Computed values

SZr (space group P4/nmm), +2.25% shear strain between [100] and [001] by r²SCAN (remark: doubtful: the cells may differ in a second way, such as a distortion that only some of them made, so their differences needn't come from the stated change) -> density of states within about 0.2 eV of the Fermi energy 0.503 states/eV per atom, average v_F 4.669 10⁵ m/s, Drude plasma energy ħω_p averaged over directions 4.743 eV, ⟨ρλ⟩ (orientational average) 13.37 10⁻¹⁶ Ω m², strain energy -4.431 meV per atom, τ -0.448 GPa
LiPt5 (space group P6/mmm) by PBEsol -> density of states within about 0.2 eV of the Fermi energy 0.674 states/eV per atom, Hill shear modulus 77.81 GPa, Hill Young's modulus E_H 204.9 GPa, elastic stiffness c11 260.1 GPa, elastic stiffness c12 121.2 GPa, elastic stiffness c13 133.8 GPa
L12 Au3Cu by PBEsol (remark: doubtful) -> density of states within about 0.2 eV of the Fermi energy 0.320 states/eV per atom
B2CNi2Y (space group I4/mmm), -2% biaxial strain in the (001) plane by PBEsol -> density of states within about 0.2 eV of the Fermi energy 0.482 states/eV per atom, Drude plasma energy ħω_p averaged over directions 4.708 eV, bare in-plane plasma frequency ω_p,ab 4.746 eV, free-carrier plasma energy in the c direction 4.631 eV, ⟨ρλ⟩ (orientational average) 9.765 10⁻¹⁶ Ω m², ρλ perpendicular to the c-axis 9.791 10⁻¹⁶ Ω m² [observed: unstrained B2CNi2Y (I4/mmm): plasma energy 4.25 eV (by reflectance and electron energy loss)]